{"compound": "MnNiSe4", "space_group": "P2/m, No. 10", "method": "r²SCAN+rVV10", "Mn NQCC (absolute value) [MHz]": 9.59, "highest pure quadrupole resonance frequency of manganese [MHz]": 2.64}
{"compound": "cubic perovskite potassium trifluoromagnesate", "system": "r2SCAN-optimized structure", "method": "DFT (PBEsol)", "remark": "on the structure from r²SCAN, of the electrons alone, at long wavelengths", "refr. index": 1.46, "optical birefringence": 0.000, "observed": "refractive index = 1.404 (powder, at 589 nm, grain immersion)"}
{"compound": "GaPdSc", "space_group": "Pnma, No. 62", "method": "r2SCAN meta-GGA", "remark": "metallic, and in good metals electrons carry most of the heat", "Wiedemann–Franz electronic thermal conductivity at 300 K [W m-1 K-1]": 19, "Pugh ratio (K/G)": 3.27, "longitudinal wave speed cL [km/s]": 4.78, "shear sound velocity [km/s]": 2.23, "Debye velocity [km/s]": 2.51, "Debye temperature θD [K]": 289, "κ_min [W m-1 K-1]": 0.77}
{"compound": "(010) O3SnTi surface", "space_group": "P2_1/m, No. 11", "system": "thickness t = 7.5 Å", "method": "PBEsol+U", "E_vac − E_VBM [eV]": 5.76}
{"compound": "amorphous Ge19Te69Se12", "method": "r²SCAN+rVV10", "remark": "a learned potential made the glass", "density [g/cm3]": 5.311, "Young's modulus E [GPa]": 19.112, "mean coordination number (MCN)": 2.480, "bond length (mean) [Å]": 2.665, "formation energy per atom (E_form) [eV per atom]": 0.036}
{"compound": "BaO16Ta6", "space_group": "Amm2, No. 38", "system": "P-for-O substitution (P_O) (site 10 of 10), doped with 3.12% phosphorus", "method": "r2SCAN meta-GGA", "net μ_spin per cell [Bohr magnetons]": 1, "maximum site-projected spin moment [Bohr magnetons]": 0.550}
{"compound": "Ag2Cl4RbTl", "space_group": "I222, No. 23", "method": "r²SCAN+rVV10", "n-type DOS effective mass [m₀]": 1.1, "conduction-band effective DOS at 300 K [cm^-3]": 3.1e+19, "energy offset of the second conduction band from the first [eV]": 1.42, "hole effective mass [m₀]": 0.70, "hole DOS mass mdh [m₀]": 0.86, "VB effective density of states at 300 K [cm^-3]": 2e+19}
{"compound": "BaEu2O5Pt", "space_group": "P-4b2, No. 117", "system": "temp. 300 K", "method": "r2SCAN meta-GGA", "κL [W m-1 K-1]": 2.1, "isotope-pure lattice thermal conductivity (LTC) [W m-1 K-1]": 2.1, "phonon thermal conductivity κph in grains of size 100 nm [W m-1 K-1]": 1.9, "lattice thermal diffusivity [mm²/s]": 0.88, "constant-volume heat capacity [MJ/(m³ K)]": 2.43, "heat-capacity-weighted mean anharmonic linewidth relative to frequency (%)": 3.8}
{"compound": "C8H6BrN3O2", "space_group": "P-1, No. 2", "method": "HSE06 hybrid DFT", "calculated bandgap [eV]": 3.75}
{"compound": "Bi3K3O8Sn", "space_group": "R-3m, No. 166", "method": "r2SCAN meta-GGA", "energy offset between the first and second valence bands [eV]": 0.16}
{"compound": "amorphous Ge32As29Se39", "method": "r²SCAN+rVV10", "remark": "a learned potential made the glass", "harmonic phonon specific heat at 100 K [J g⁻¹ K⁻¹]": 0.220, "harmonic phonon specific heat at 150 K [J g⁻¹ K⁻¹]": 0.268, "harmonic phonon specific heat at 200 K [J g⁻¹ K⁻¹]": 0.291, "harmonic phonon specific heat at 250 K [J g⁻¹ K⁻¹]": 0.304, "harmonic phonon specific heat at 300 K [J g⁻¹ K⁻¹]": 0.311, "harmonic phonon specific heat at 400 K [J g⁻¹ K⁻¹]": 0.319}
{"compound": "zirconium pentatelluride (ZrTe5)", "space_group": "Cm, No. 8", "system": "conduction electrons", "method": "HSE06 + SOC", "300 K Seebeck coefficient when doped to 1e+18 carriers per cubic centimeter [uV/K]": -358, "300 K Seebeck coefficient when doped to 1e+19 carriers per cubic centimeter [uV/K]": -216, "300 K Seebeck coefficient when doped to 1e+20 carriers per cubic centimeter [uV/K]": -114, "300 K Seebeck coefficient when doped to 1e+21 carriers per cubic centimeter [uV/K]": -38}
{"compound": "Al2OTi3", "space_group": "P4_132, No. 213", "method": "r2SCAN meta-GGA", "Al NQCC (absolute value) [MHz]": 4.66, "highest pure quadrupole resonance frequency of aluminum [MHz]": 1.40, "electric field gradient Vzz at O [×10²¹ V/m²]": 0.61, "asymmetry parameter of the electric field gradient at O": 0.00, "O NQCC (absolute value) [MHz]": 0.381, "highest pure quadrupole resonance frequency of oxygen [MHz]": 0.114}
{"compound": "FeGaRuV", "space_group": "F-43m, No. 216", "method": "r2SCAN meta-GGA", "total solar absorptance of an opaque surface [%]": 38, "T_lum (film thickness 10 nm) [%]": 8, "average interband dielectric loss factor ε″ over the 800–2500 nm band": 25}
{"compound": "Sn(110) grown on Rh(111)", "method": "r²SCAN+rVV10", "work of interfacial separation [J/m^2]": 3.18, "closest atomic contact across the interface [Å]": 2.56, "contact potential [eV]": -0.725}
{"compound": "V/BAs(110)", "method": "r²SCAN with HSE06 band edges", "remark": "this method failed a lab check: a barrier's change between two contacts on one III–V crystal; this method failed a lab check: a barrier's change between two nitrides or other such compounds on Si or Ge", "n-type Schottky barrier [eV]": 1.08, "p-type Schottky barrier [eV]": 0.68}
{"compound": "Ru2WZn", "space_group": "Fm-3m, No. 225", "method": "DFT-LDA", "ΔHf [eV per atom]": -0.10}
{"compound": "RuSc3Zr", "space_group": "C2/m, No. 12", "method": "r2SCAN meta-GGA", "avg. Bader vol. (Sc) [Å3]": 15.0, "avg. Bader vol. (Zr) [Å3]": 31.2, "avg. Bader vol. (Ru) [Å3]": 31.3}
{"compound": "F8MnSrZn2", "space_group": "I-4, No. 82", "method": "r²SCAN+U", "mean local plus induced spin moment per Mn atom [Bohr magnetons]": 5}
{"compound": "lithium zirconium oxide (Li2ZrO3)", "space_group": "C2/m, No. 12", "system": "(021) surface plane", "method": "r2SCAN meta-GGA", "surface energy per unit area [J/m^2]": 0.87}
{"compound": "C7H10F6O4", "space_group": "C2/c, No. 15", "method": "r²SCAN+rVV10", "calculated min. direct gap [eV]": 6.81}
{"compound": "Ac2ClRh", "space_group": "R-3m, No. 166", "method": "r²SCAN+rVV10", "interband contribution to ε2 at 0.5 eV": 53, "interband contribution to ε2 at 0.75 eV": 23, "interband contribution to ε2 at 1 eV": 19, "interband contribution to ε2 at 1.25 eV": 12, "interband contribution to ε2 at 1.5 eV": 7.5, "interband contribution to ε2 at 2 eV": 7.2}
{"compound": "As2La4O3S6", "space_group": "Iba2, No. 45", "method": "r2SCAN meta-GGA", "maximum TSM electromechanical coupling k² [%]": 0.8, "maximum effective transverse piezoelectric coefficient e31,f [C/m²]": 0.17, "maximum energy harvesting figure of merit [GPa]": 0.26}
{"compound": "Mn2NiO8", "space_group": "P-3, No. 147", "method": "r²SCAN+U+rVV10", "Mn–O nearest-neighbor distance [Å]": 1.56, "Ni–O nearest-neighbor distance [Å]": 1.99}
{"compound": "AlHfIrMg", "space_group": "F-43m, No. 216", "method": "PET-OMAD-S+D3(BJ) (machine-learned potential)", "volume [Å³ per atom]": 15.7}
{"compound": "AgCl6HRb2", "space_group": "P2_1/c, No. 14", "method": "r²SCAN+rVV10", "ΔHf [eV per atom]": -1.27}
{"compound": "CaO4Zn3", "space_group": "Cm, No. 8", "system": "Li-for-Zn substitution (Li_Zn), 2a (0.24, 0, 0.89)", "method": "r²SCAN with HSE06 band edges", "no. of unpaired e⁻ (charge +1)": 0.00, "no. of unpaired e⁻ (charge 0)": 1, "no. of unpaired e⁻ (charge -1)": 0.00}
{"compound": "Nb2AlC(0001) grown on Ti3AlC2(0001)", "method": "r²SCAN+rVV10", "work of interfacial separation [J/m^2]": 5.11, "closest atomic contact across the interface [Å]": 2.87, "contact potential [eV]": 0.492}
{"compound": "LiMo3O8", "space_group": "C2/m", "method": "HSE06 hybrid DFT", "magnitude of the largest Mo magnetic moment within atomic spheres [Bohr magnetons]": 1.64}
{"compound": "Al2CaTe4", "space_group": "I422, No. 97", "method": "r²SCAN+rVV10", "Al–Te nearest-neighbor distance [Å]": 2.63, "Ca–Te nearest-neighbor distance [Å]": 3.42}
{"compound": "As2BaCoRh", "space_group": "I-4m2, No. 119", "method": "DFT (PBEsol)", "c33 [GPa]": 106.5, "c44 [GPa]": 44.95, "Poisson's ratio (Hill)": 0.280, "longitudinal wave velocity of the polycrystalline aggregate [km/s]": 4.345, "isotropic aggregate VS [km/s]": 2.403, "Debye temperature ΘD from the average sound velocity [K]": 295.0}
{"compound": "half-Heusler NiSbSc", "space_group": "F-43m, No. 216", "method": "HSE06 + SOC", "undoped Seebeck coefficient at 300 K in the density-of-states scattering model [uV/K]": 496, "undoped Seebeck coefficient at 600 K in the density-of-states scattering model [uV/K]": 253, "undoped Seebeck coefficient at 900 K in the density-of-states scattering model [uV/K]": 172}